We ran r²SCAN on Rb4LiCu3F12 (I4/mmm) and found that its hole mass (in the ab plane) is 0.64 m_e and its hole mass (along c) is 4.6 m_e.
When CdCu3K4F12 (Im-3m) is calculated with r2SCAN+U, the net moment is 0.00 μB/atom.
We ran r²SCAN on the interface between Hf3Nb and a-ZrO2 (remark: a learned potential made the glass; this method failed a lab check: effective work function on HfO₂) and found that its effective work function is 3.692 eV.
When CrCs8As14O4 (C2) is calculated with r2SCAN+rVV10, the net moment is 0.00 μB/atom.
We ran r²SCAN on Ga2InPd (Cmcm) and found that its resistivity times mean free path along worst axis is 16.7 ×10⁻¹⁶ Ω m².
When Tl2CaCl4 (Pbca) is calculated with r2SCAN+rVV10, the calculated least direct gap with spin-orbit coupling is 4.12 eV.
We ran DFT-LDA on a two-dimensional structure of ordered W0.5Mo0.5S1.5Se0.5 (Pmn21) (3-layer slab) (remark: doubtful) and found that its surface electron affinity is 5.02 eV.
We ran r2SCAN+U+rVV10 on MoBr3 (P63/mcm) (T/K = 300) and found that its lattice thermal conductivity within one 100 nm grain (a) is 0.59 W/(m K), its lattice thermal conductivity within one 100 nm grain (b) is 0.59 W/(m K) and its lattice thermal conductivity within one 100 nm grain (c) is 9.8 W/(m K).
When CaCr3B4O12 (R32) is calculated with r2SCAN+U, the site moments (Cr) is 2.23 μB.
In the lab, unstrained Ni4W (β, D1a MoNi4-type, I4/m) shows a = 5.73, c = 3.533 Å. We ran r²SCAN on Ni4W (I4/m) (-3% (110) biaxial strain) and found that its lattice constant c is 3.412 Å, its density is 12.57 g/cm³, its mean distance to the nearest neighbour is 2.435 Å, its shortest distance from W to its first shell of neighbours is 2.457 Å, its longest distance from W to its first shell of neighbours is 2.594 Å and its strain normal to the (110) plane is 3.278 %.
When InRbS2 (C2/c) is measured, the volume is 29.33 Å³/atom (diffraction). When InRbS2 (C2/c) is calculated with PBE+D3, the volume is 29.6 Å³/atom.
When Pt2TmSi (Pnma) is calculated with r²SCAN, the phonon-limited resistivity at 300 K is 54.0 μΩ cm.
When Al2GaZnYb (I4mm) is calculated with r²SCAN, the absorption of a small sphere in water (400 to 700 nm) is 9.9 μm²/μm³ and the absorption of a small sphere in water (700 to 1350 nm) is 5.9 μm²/μm³.
When ZnCd2Se3 (Imm2) is calculated with r²SCAN, the volume is 26.6 Å³/atom.
We ran HSE06 + SOC on holes in CdCu2SiTeS3 (Cm) and found that its Seebeck coefficient at 300 K (doping 1e+18 per cm³) is 589 μV/K, its Seebeck coefficient at 300 K (doping 1e+19 per cm³) is 392 μV/K, its Seebeck coefficient at 300 K (doping 1e+20 per cm³) is 203 μV/K and its Seebeck coefficient at 300 K (doping 1e+21 per cm³) is 65 μV/K.
When Cr3AlC2 (P63/mmc) is calculated with r²SCAN, the vibrational free energy (50 K) is 67 meV/atom, the vibrational free energy (100 K) is 66 meV/atom, the vibrational free energy (200 K) is 59 meV/atom, the vibrational free energy (298 K) is 44 meV/atom, the vibrational free energy (600 K) is -37 meV/atom and the vibrational free energy (1000 K) is -201 meV/atom.
When a small hole polaron in CsNO2 (P3121) is calculated with r²SCAN, the trapping energy is 1.28 eV, the level above valence band is 2.83 eV, the distortion energy is 1.55 eV and the hopping barrier is 0.40 eV.
When Cs2LiPuI6 (C2/m) is calculated with r2SCAN+rVV10, the mean phonon frequency (Cs) is 37 cm-1, the mean phonon frequency (Li) is 200 cm-1, the mean phonon frequency (Pu) is 82 cm-1 and the mean phonon frequency (I) is 66 cm-1.
We ran PET-MAD-S 1.6 (machine-learned potential) on CdLaPS (R-3m) and found that its elastic constant C44 is 27.16 GPa, its Poisson's ratio (Hill average) is 0.318, its longitudinal speed of sound in a polycrystal is 4.186 km/s, its transverse speed of sound in a polycrystal is 2.163 km/s and its elastic Debye temperature is 246.0 K.
We ran r²SCAN on KCoOsP2 (I-4m2) and found that its field gradient Vzz (P) is -2.98 ×10²¹ V/m² and its field gradient's asymmetry (P) is 0.91.
We ran HSE on BeH2 (I-42d) (-3.6% uniaxial strain along [100]) and found that its calculated smallest direct gap is 7.059 eV.
We ran r2SCAN+rVV10 on Au2BaSiSe3S (P1) and found that its band centre from the valence band top (filled shells, Se 4p) is -3.49 eV, its electrons per atom (filled shells, S 3p) is 4.8 and its band centre from the valence band top (filled shells, S 3p) is -3.88 eV.
We ran HSE on NiBa3O4 (R3c) and found that its calculated band gap is 3.58 eV.
We ran r²SCAN on Au2Nb4Ta5 (P-1) and found that its mean Bader basin volume (Ta) is 17.3 Å³, its mean Bader basin volume (Nb) is 16.5 Å³ and its mean Bader basin volume (Au) is 21.6 Å³.
When the (010) surface of Ca2Fe3O8 (P-1) (ending in O over O and Fe) is calculated with r2SCAN+U, the tensile surface stress averaged over directions is 1.0 N/m.
We ran r2SCAN+rVV10 on R-3m Sb(0001) on C2/m Sb2AsS2(20-1) and found that its shortest distance across is 3.31 Å and its interface dipole is 0.08 eV.
We ran r2SCAN+rVV10 with HSE06 band edges on iodine on the tellurium site in Bi2Te3 (C2/m) (4i site, fractional coordinates 0.43, 0, 0.14, growth regime where this defect forms most readily) and found that its formation energy with Fermi level at valence band top (charge +1) is 0.31 eV, its formation energy with Fermi level at valence band top (charge 0) is 0.85 eV and its formation energy with Fermi level at valence band top (charge -1) is 1.85 eV.
We ran r²SCAN on TaLi8O6 (P-1) and found that its largest spin moment within a sphere is 0.37 μB.
When BaSm2PdO5 (P4/mbm) is calculated with r²SCAN, the highest polar longitudinal frequency is 696 cm-1.
We ran r2SCAN+rVV10 on ZrSe2S (P21/m) (at 600 K) and found that its lattice thermal conductivity is 1.3 W/(m K), its isotopically pure lattice thermal conductivity is 1.3 W/(m K), its lattice thermal conductivity in 100 nm grains is 1.2 W/(m K), its lattice thermal diffusivity is 0.73 mm²/s, its isochoric heat capacity is 1.79 MJ/(m³ K) and its heat capacity weighted anharmonic linewidth percent of frequency is 7.5.
When Ru2Fe4Sr2BaGe6 (I4/mmm) (double counting: fixed, bands: r2scan, kelvin: 600) is calculated with r2SCAN+DMFT at 600 K with a fixed double counting, the magnetic ions' share of the states at the poorer edge of the gap by DMFT, taken as 0 if there is no gap or a wide band sets it is 0.00 %.
We ran a fit to the RPA's screening (on r2SCAN's bands) on β-In2S3 and found that its inverse range of the screening is 1.23 Å⁻¹.